* TaF₅ (C2/m): r2SCAN+rVV10 mean atomic volume 13.2 Å^3/atom; vs measured: volume = 14.23 Å³/atom (diffraction)